First-principles data

## monoclinic VCoPd in C2/m
r2SCAN results
net magnetic moment μ: 0.0 Bohr magnetons per atom

## tetragonal MgGa2SnN4 in I-42m
r2SCAN+rVV10 results
net magnetic moment μ: 0.0 Bohr magnetons per atom

## monoclinic TlCoVS3 in P21/m
r2SCAN results
net magnetic moment μ: 0.0 Bohr magnetons per atom

## orthorhombic CsPu2Cl11 in Ibam
r2SCAN+U results
net magnetic moment μ: 0.0 Bohr magnetons per atom

## BaPdGa6 in P4/mmm
r2SCAN results
net magnetic moment μ: 0.0 Bohr magnetons per atom

## RuVCoGa in F-43m
HSE06 results
net magnetic moment μ: 0.2 Bohr magnetons per atom
experiment: RuVCoGa (alloy, Pm-3m): saturation moment per atom 0.21 μB (5 K, VSM magnetisation isotherm up to 40 kOe)

## cubic ScTiRu2 in Fm-3m
PBEsol results
net magnetic moment μ: 0.0 Bohr magnetons per atom

## zinc-blende cadmium selenide in F-43m
r2SCAN results
net magnetic moment μ: 0.0 Bohr magnetons per atom

## orthorhombic Rh2OS2 in Ibca
r2SCAN+rVV10 results
net magnetic moment μ: 0.0 Bohr magnetons per atom

## ReRu3 in P63/mmc
r2SCAN results
net magnetic moment μ: 0.0 Bohr magnetons per atom

## trigonal PtCo4Pd in P3m1
LDA results
net magnetic moment μ: 1.2 Bohr magnetons per atom

## rhombohedral VW3Se5S3 in R3m
r2SCAN+rVV10 results
net magnetic moment μ: 0.0 Bohr magnetons per atom

## η-carbide W3Mn3C
r2SCAN results
net magnetic moment μ: 0.4 Bohr magnetons per atom

## tetragonal BaLaGa in P4/nmm
r2SCAN+rVV10 results
net magnetic moment μ: 0.0 Bohr magnetons per atom

## triclinic CuCrF6 in P-1
r2SCAN+U results
net magnetic moment μ: 0.1 Bohr magnetons per atom

## orthorhombic Cs2CaSe2 in Ibam
HSEsol results
net magnetic moment μ: 0.0 Bohr magnetons per atom

## monoclinic Ag2Cr3TaS8 in Pm
r2SCAN results
net magnetic moment μ: 0.0 Bohr magnetons per atom

## KGdAuSe3 in Cmcm
r2SCAN+rVV10 results
net magnetic moment μ: 1.1 Bohr magnetons per atom

## orthorhombic HfTiMo in Amm2
r2SCAN results
net magnetic moment μ: 0.0 Bohr magnetons per atom

## tetragonal MnRh5Cu2 in I4/mmm, +0.8% biaxial strain in the (100) plane
HSEsol results
net magnetic moment μ: 0.4 Bohr magnetons per atom

## orthorhombic Ti2Nb2CoAl7 in Imm2
r2SCAN results
net magnetic moment μ: 0.1 Bohr magnetons per atom

## tetragonal Sr3Fe2O4Cl2 in I4/mmm
r2SCAN+U results
net magnetic moment μ: 0.0 Bohr magnetons per atom

## trigonal CoCu2Al3 in P3m1
r2SCAN results
net magnetic moment μ: 0.2 Bohr magnetons per atom

## orthorhombic MnRhNiAl in Pmmm
r2SCAN results
net magnetic moment μ: 1.2 Bohr magnetons per atom